Calculated properties

| Compound | Space group | Theory | Result | experiment |
|---|---|---|---|---|
| CuAlSnS₄ | Imma, #74 | DFT (r2SCAN) | density 4.22 g/cm³; energy above competing phases -4 meV/atom; cohesive energy 3.99 eV/atom | CuAlSnS4 (spinel, Fd-3m): density 4.171 g/cm³ (X-ray density) |
| Mg₂Hg₂SeTe₃ | P4̄m2, #115 | hybrid DFT (HSE06) | density 5.729 g/cm³; mean distance to the nearest neighbour 2.759 Å; lattice constant a 4.549 Å; lattice constant c 12.77 Å; mean distance from the Hg site to its 4 nearest neighbours 2.767 Å | - |
| Gd₃Cu₂ZnSb₄ | I4̄2d, #122 | DFT (r2SCAN) | density 8.41 g/cm³; energy above competing phases 107 meV/atom; cohesive energy 3.89 eV/atom; states at Fermi level 0.34 per eV per atom | - |
| Ti₃PtN | R3̄c, #167 | DFT (r2SCAN) | density 8.60 g/cm³ | - |
| ScZn2Ga | P4/mmm | DFT (r2SCAN) | density 6.20 g/cm³; energy above competing phases 73 meV/atom; cohesive energy 2.85 eV/atom; states at Fermi level 0.52 per eV per atom | - |
| Zr₅BBi₃ | P6₃/mcm, #193 | DFT (r2SCAN) | density 9.48 g/cm³; energy above competing phases -34 meV/atom; cohesive energy 5.20 eV/atom; states at Fermi level 0.32 per eV per atom | - |
| YCo2Ge2 | I4/mmm | DFT-PBEsol | density 7.667 g/cm³; mean distance to the nearest neighbour 2.451 Å; lattice constant a 3.902 Å; lattice constant c 10.02 Å; mean distance from the Y site to its 16 nearest neighbours 3.108 Å | a = 3.97, c = 10.06 Å (ThCr2Si2-type tetragonal, 300 K, powder x-ray diffraction) |
| L12 TaCo3 | Pm-3m | DFT (r2SCAN) | density 12.54 g/cm³; states at Fermi level 0.67 per eV per atom | density 12.25 g/cm³ (α, Cu3Au type, X-ray density, metastable phase, X-ray diffraction) |
| Sc₂AlO | P6₃/mmc, #194 | DFT (r2SCAN) | density 3.53 g/cm³; energy above competing phases 105 meV/atom; cohesive energy 5.39 eV/atom; states at Fermi level 0.38 per eV per atom | - |
| Zn2Al2O5 | C2/m | DFT (r2SCAN) | density 4.97 g/cm³; energy above competing phases 50 meV/atom; cohesive energy 5.27 eV/atom | - |
| CeAu2In | Fm-3m | DFT-PBEsol | density 12.59 g/cm³; energy above competing phases -15 meV/atom; states at Fermi level 1.13 per eV per atom | - |
| InTe | P63/mmc | r2SCAN+rVV10 | density 5.60 g/cm³; cohesive energy 3.01 eV/atom | InTe (tetragonal, I4/mcm): density 6.29 g/cm³ |